Computed values

formula  space group  case  theory  result  experimental value
N$_{3}$Ta$_{2}$  P$\bar{4}$m2  -  PBEsol, harmonic  ratio of the lowest phonon gap's upper edge to its lower (1 if there is no gap) by PBEsol 1.58; zero-point energy by PBEsol 77.7 meV per atom; vibrational entropy at 298 K by PBEsol 83.0 J/(mol K)  -
KNi2P2  I4/mmm  -  PBEsol, harmonic  ratio of the lowest phonon gap's upper edge to its lower (1 if there is no gap) by PBEsol 1.46; zero-point energy by PBEsol 38.5 meV per atom; vibrational entropy at 298 K by PBEsol 152.5 J/(mol K); harmonic heat capacity at 298 K by PBEsol 112.5 J/(mol K)  -
tetragonal NaGaTe2 (sodium gallium telluride)  I4/mcm  element: Na  PBEsol, harmonic  ratio of the lowest phonon gap's upper edge to its lower (1 if there is no gap) by PBEsol 1.05; zero-point energy by PBEsol 20.4 meV per atom; vibrational entropy at 298 K by PBEsol 178.8 J/(mol K); mean frequency of Na's vibrations by PBEsol 102 cm⁻¹; mean force constant of Na by PBEsol 15 N/m; root-mean-square displacement of Na along one axis at 0 K by PBEsol 0.0893 Å  -
Hf3CuAu2Al3  P-62m  element: Au  PBEsol, harmonic  ratio of the lowest phonon gap's upper edge to its lower (1 if there is no gap) by PBEsol 1.23; zero-point energy by PBEsol 30.7 meV per atom; vibrational entropy at 298 K by PBEsol 314.1 J/(mol K); mean frequency of Au's vibrations by PBEsol 106 cm⁻¹; mean force constant of Au by PBEsol 147 N/m; root-mean-square displacement of Au along one axis at 0 K by PBEsol 0.030 Å  -
BBeNb  P6$_{3}$/mmc  -  PBEsol, harmonic  ratio of the lowest phonon gap's upper edge to its lower (1 if there is no gap) by PBEsol 1.56; zero-point energy by PBEsol 91.0 meV per atom; vibrational entropy at 298 K by PBEsol 36.9 J/(mol K); harmonic heat capacity at 298 K by PBEsol 47.7 J/(mol K)  -
GaGeSr$_{6}$  P$\bar{6}$  -  PBEsol, harmonic  ratio of the lowest phonon gap's upper edge to its lower (1 if there is no gap) by PBEsol 1; zero-point energy by PBEsol 16.4 meV per atom; vibrational entropy at 298 K by PBEsol 387.2 J/(mol K)  -
thorium monosulfide (ThS)  Fm$\bar{3}$m  -  PBEsol, harmonic  ratio of the lowest phonon gap's upper edge to its lower (1 if there is no gap) by PBEsol 2.58; zero-point energy by PBEsol 36.0 meV per atom; vibrational entropy at 298 K by PBEsol 65.8 J/(mol K); harmonic heat capacity at 298 K by PBEsol 45.6 J/(mol K)  standard entropy 69.82 J/(mol K) (298.15 K, isoperibol and adiabatic calorimetry), heat capacity 47.7 J/(mol K) (298.15 K)
Ac$_{2}$CuRbSe$_{3}$Te  Cmcm  element: Cu  PBEsol, harmonic  ratio of the lowest phonon gap's upper edge to its lower (1 if there is no gap) by PBEsol 1; zero-point energy by PBEsol 18.2 meV per atom; vibrational entropy at 298 K by PBEsol 376.8 J/(mol K); mean frequency of Cu's vibrations by PBEsol 90 cm⁻¹; mean force constant of Cu by PBEsol 37 N/m; root-mean-square displacement of Cu along one axis at 0 K by PBEsol 0.060 Å  -
NaMgGa4  P-6m2  -  PBEsol, harmonic  ratio of the lowest phonon gap's upper edge to its lower (1 if there is no gap) by PBEsol 1; zero-point energy by PBEsol 26.9 meV per atom; vibrational entropy at 298 K by PBEsol 222.6 J/(mol K)  -
Br$_{2}$Cl$_{4}$NbRb  P$\bar{1}$  element: Rb  PBEsol, harmonic  ratio of the lowest phonon gap's upper edge to its lower (1 if there is no gap) by PBEsol 1.5; zero-point energy by PBEsol 24.7 meV per atom; vibrational entropy at 298 K by PBEsol 365.6 J/(mol K); harmonic heat capacity at 298 K by PBEsol 189.6 J/(mol K); mean frequency of Rb's vibrations by PBEsol 41 cm⁻¹  -
ClCsF$_{2}$Pb  P4mm  -  PBEsol, harmonic  ratio of the lowest phonon gap's upper edge to its lower (1 if there is no gap) by PBEsol 1; zero-point energy by PBEsol 21.8 meV per atom; vibrational entropy at 298 K by PBEsol 220.5 J/(mol K); harmonic heat capacity at 298 K by PBEsol 120.5 J/(mol K)  -
BHf$_{6}$Sn$_{2}$  P$\bar{6}$2m  element: Sn  PBEsol, harmonic  ratio of the lowest phonon gap's upper edge to its lower (1 if there is no gap) by PBEsol 1.78; zero-point energy by PBEsol 29.9 meV per atom; vibrational entropy at 298 K by PBEsol 322.2 J/(mol K); mean frequency of Sn's vibrations by PBEsol 151 cm⁻¹; mean force constant of Sn by PBEsol 172 N/m; root-mean-square displacement of Sn along one axis at 0 K by PBEsol 0.0328 Å  -
Be$_{5}$Lu  P6/mmm  element: Lu  PBEsol, harmonic  ratio of the lowest phonon gap's upper edge to its lower (1 if there is no gap) by PBEsol 1.55; zero-point energy by PBEsol 75.9 meV per atom; vibrational entropy at 298 K by PBEsol 93.0 J/(mol K); mean frequency of Lu's vibrations by PBEsol 114 cm⁻¹; mean force constant of Lu by PBEsol 173 N/m; root-mean-square displacement of Lu along one axis at 0 K by PBEsol 0.031 Å  -
AuBi$_{2}$Lu$_{3}$Tm$_{3}$  P$\bar{6}$2m  -  PBEsol, harmonic  ratio of the lowest phonon gap's upper edge to its lower (1 if there is no gap) by PBEsol 1; zero-point energy by PBEsol 15.1 meV per atom; vibrational entropy at 298 K by PBEsol 452.7 J/(mol K)  -
H$_{6}$TiV$_{2}$  I4/mmm  element: H  PBEsol, harmonic  ratio of the lowest phonon gap's upper edge to its lower (1 if there is no gap) by PBEsol 3.36; zero-point energy by PBEsol 178.3 meV per atom; vibrational entropy at 298 K by PBEsol 76.5 J/(mol K); harmonic heat capacity at 298 K by PBEsol 78.3 J/(mol K); mean frequency of H's vibrations by PBEsol 1314 cm⁻¹; root-mean-square displacement of H along one axis at 298 K by PBEsol 0.123 Å  -
defect chalcopyrite cadmium indium telluride (CdIn2Te4)  -  -  PBEsol, harmonic  ratio of the lowest phonon gap's upper edge to its lower (1 if there is no gap) by PBEsol 1.13; zero-point energy by PBEsol 19.0 meV per atom; vibrational entropy at 298 K by PBEsol 329.7 J/(mol K); harmonic heat capacity at 298 K by PBEsol 170.1 J/(mol K)  -